Task: estimate the r2SCAN+rVV10 result for W2TeSeS2 [P3m1].
Answer: bulk modulus K 55 GPa

Task: estimate the r2SCAN+rVV10 result for Sr3In2P4 [C2/c].
Answer: bulk modulus K 51 GPa

Q: What does r²SCAN give for Pt3Ge4 [#166]?
A: The bulk modulus K is 146 GPa.

Q: What does r2SCAN+rVV10 give for UAsTe [#129]?
A: The bulk modulus K is 74 GPa.

Task: estimate the PBE+D3 result for rhombohedral bismuth triselenide.
Answer: bulk modulus K 37 GPa
When Bi2Se3 (R-3m) is measured, the bulk modulus is 53 GPa (rhombohedral tetradymite, 300 K, high-pressure powder XRD).

Q: What does r²SCAN give for Sc3Tb4Se7 [#166]?
A: The bulk modulus K is 87 GPa.

Task: estimate the r²SCAN result for barium metaphosphate [#19].
Answer: bulk modulus K 49 GPa

Q: What does r²SCAN give for Rh3Pr2Ge [#166]?
A: The bulk modulus K is 136 GPa.

Task: estimate the PET-OMat-S (machine-learned potential) result for potassium azide [#166].
Answer: bulk modulus K 16 GPa
Measurements on KN3 (I4/mcm) find a bulk modulus of 18.6 GPa (powder, X-ray equation of state).

Task: estimate the r2SCAN+rVV10 result for ordered CaSe0.75S0.25 [#123].
Answer: bulk modulus K 56 GPa

Task: estimate the r²SCAN result for LiRbN2H4S2O6 [#2].
Answer: bulk modulus K 23 GPa

Q: What does PBEsol give for La3NOS2 [C2/m]?
A: The bulk modulus K is 67 GPa.

Q: What does PET-OMat-S (machine-learned potential) give for TiZrHfN3 [#186]?
A: The bulk modulus K is 235 GPa.

Task: estimate the HSE06 result for Ba2RuInO6 [Fm-3m] (remark: not the ground state).
Answer: bulk modulus K 158 GPa

Task: estimate the PBEsol result for In2YLaO6 [#31].
Answer: bulk modulus K 156 GPa

Task: estimate the r2SCAN+D4 result for molybdenum sulfoselenide [#160].
Answer: bulk modulus K 49 GPa

Q: What does r2SCAN+rVV10 give for Ir2SnSb [Pmc21]?
A: The bulk modulus K is 158 GPa.

Task: estimate the r2SCAN+rVV10 result for LiAsF6·H2O [#74].
Answer: bulk modulus K 30 GPa

Q: What does r²SCAN give for V6Ge5 [#72]?
A: The bulk modulus K is 123 GPa.

Task: estimate the r2SCAN+U result for W2Ca2O7 [#88].
Answer: bulk modulus K 155 GPa

Q: What does r²SCAN give for SrSbF5 [#57]?
A: The bulk modulus K is 44 GPa.

Task: estimate the r2SCAN+U result for MnLiI3 [#148].
Answer: bulk modulus K 22 GPa

Task: estimate the r²SCAN result for Al3CoNb3Si2 [#189].
Answer: bulk modulus K 180 GPa

Task: estimate the PET-MAD-S 1.6 (machine-learned potential) result for HfTaNbMo3 [Cmm2].
Answer: bulk modulus K 155 GPa